DyGa6 (space group P4/nbm) was studied in DFT-r2SCAN, where its cell volume per atom equals 18.8 Å³ per atom. Within HSE12s, trigonal AlIn2NSb2 (space group P3m1) (under 2 GPa) is found to have a cell volume per atom of 24.8 Å³ per atom. tetragonal ordered Mg0.25Cd0.25Zn0.5Se (space group P-42m) was studied in PET-MAD-S 1.6+D3(BJ) (machine-learned potential), where its cell volume per atom equals 24.6 Å³ per atom. quadruple perovskite Fe4Cu3SrO12 was studied in r²SCAN+U, where its cell volume per atom equals 10.1 Å³ per atom. FeNi3Ga12 (space group Amm2) was studied in DFT-PBEsol, where its cell volume per atom equals 15.4 Å³ per atom. orthorhombic InRh2Mg2 (space group Immm) was studied in DFT-r2SCAN, where its cell volume per atom equals 17.8 Å³ per atom. cubic ZnNiSc2 (space group Fm-3m) was studied in PET-OMat-S (machine-learned potential), where its cell volume per atom equals 17.2 Å³ per atom. Within DFT-r2SCAN, orthorhombic WTi (space group Pmmn) is found to have a cell volume per atom of 16.2 Å³ per atom. As measured, C3H5N5 (P21/c) at ambient pressure has a volume of 9.01 Å³/atom (298 K, diffraction). Within r²SCAN+D3(BJ), monoclinic C3H5N5 (space group P21/c) (under 1 GPa) is found to have a cell volume per atom of 8.2 Å³ per atom. Within DFT-PBEsol, cubic ordered Nb3Te0.5S0.5 (space group F4132) ((2+2) SL) is found to have a cell volume per atom of 16.8 Å³ per atom. Within r²SCAN+rVV10, tetragonal In2Se2S (space group I41md) is found to have a cell volume per atom of 32.9 Å³ per atom. Within DFT-r2SCAN, trigonal CsTlS2O8 (space group P-3) is found to have a cell volume per atom of 16.4 Å³ per atom. Within DFT-r2SCAN, monoclinic Mo3Sc2Si4 (space group P21/c) is found to have a cell volume per atom of 15.6 Å³ per atom. Within r²SCAN+D4, rhombohedral V2Ga2PtTe7 (space group R3m) is found to have a cell volume per atom of 27.6 Å³ per atom. In the lab, unstrained ZrO2 (P21/c) shows a volume of 11.72 Å³/atom (diffraction). monoclinic ZrO2 (space group P21/c) (-3.6% uniaxial strain along [010]) was studied in rigid-ion Morse (force field), where its cell volume per atom equals 11.8 Å³ per atom. Within PET-MAD-S 1.6 (machine-learned potential), tetragonal PdSr2H4 (space group I4/mmm) is found to have a cell volume per atom of 14.8 Å³ per atom. Within HISS, Ba3SrGa4Si4 (space group P-6m2) (-1.5% uniaxial strain along [0001]) is found to have a cell volume per atom of 25.6 Å³ per atom. When AlFe2B2 (Cmmm) is measured, the volume is 9.28 Å³/atom (diffraction). orthorhombic AlFe2B2 (space group Cmmm) was studied in DFT-r2SCAN, where its cell volume per atom equals 9.1 Å³ per atom. Within PET-MAD-S 1.6 (machine-learned potential), triclinic AlAg2AsS4 (space group P1) ((001)-plane biaxial strain: +2.4%) is found to have a cell volume per atom of 22.5 Å³ per atom. In the lab, ZnNa2Ge2Se6 (I4/mcm) shows a volume of 25.62 Å³/atom (293 K, diffraction). tetragonal ZnNa2Ge2Se6 (space group I4/mcm) was studied in PBE+D3, where its cell volume per atom equals 24.9 Å³ per atom. Within DFT-r2SCAN, trigonal Ti2InBa3O9 (space group P-3m1) is found to have a cell volume per atom of 13.6 Å³ per atom. Within DFT-r2SCAN, UBC (space group Cmcm) is found to have a cell volume per atom of 12.2 Å³ per atom. trigonal Cu2Mg2Ba3As4 (space group P-3m1) was studied in DFT-HSE06, where its cell volume per atom equals 26.0 Å³ per atom. Ni6Cu12O (space group P21/m) was studied in DFT-r2SCAN, where its cell volume per atom equals 11.2 Å³ per atom. rhombohedral In3ZnAg3La6Se16 (space group R3c) was studied in r²SCANh, where its cell volume per atom equals 27.1 Å³ per atom. Sc4PdIn12 (space group Im-3m) was studied in DFT-r2SCAN, where its cell volume per atom equals 22.7 Å³ per atom. Within SevenNet-0 (machine-learned potential), rhombohedral GeSi3C3 (space group R3m) (under 10 GPa) is found to have a cell volume per atom of 10.9 Å³ per atom. Within r²SCAN+U, RbNa2PuF6 (space group R3) is found to have a cell volume per atom of 16.6 Å³ per atom. Experiment gives Sb2O3 (Fd-3m) at ambient pressure a volume of 17.10 Å³/atom (diffraction). hexagonal diantimony trioxide (space group P63mc) (under 12 GPa) was studied in DFT-r2SCAN, where its cell volume per atom equals 12.6 Å³ per atom. Within DFT-PBEsol, tetragonal Al2GeO (space group I-42d) is found to have a cell volume per atom of 15.7 Å³ per atom. Within r²SCAN+rVV10, ZrSn3S7Te (space group P3m1) (-0.8% uniaxial strain along [1-100]) is found to have a cell volume per atom of 24.1 Å³ per atom. rhombohedral YCaTeSe (space group R3m) was studied in DFT (LDA), where its cell volume per atom equals 25.6 Å³ per atom.